Simulation summary

compound; space group; system; method; volume per atom [Å3/atom]; measured
L12 Rh3Nb; -; -; PET-MAD-S 1.6 (machine-learned potential); 14.5; volume = 14.43 Å³/atom (diffraction)
AcOCl; P4/nmm; -; r²SCAN+rVV10; 21.2; volume = 21.31 Å³/atom (diffraction)
trigonal TiLi2N2; P-3m1; -; HSE; 8.6; -
rhombohedral TiScN2; R-3m; -; GGA-PBE; 10.4; -
monoclinic WBa2O5; C2/m; no spin; r²SCAN; 15.3; -
tetragonal Fe2CuO2F4; P42/mnm; -; r²SCAN+rVV10; 10.8; -
cubic MoNb; Pm-3m; 1 + 1 superlattice; MACE-MPA-0 (machine-learned potential); 16.9; -
orthorhombic Hf2Lu2O7; Ama2; -; r²SCAN; 12.5; -
orthorhombic CuAgBaTe2; Pnma; -; r²SCAN+rVV10; 27.4; -
tetragonal Sn2SrBrF5; P4mm; -; r²SCAN+rVV10; 16.9; -
CoB; Pnma; -; DFT-LDA; 7.4; volume = 7.86 Å³/atom (diffraction)
D022 TiAl3; I4/mmm; -0.75% biaxial strain in the (001) plane; GGA-PBEsol; 15.4; -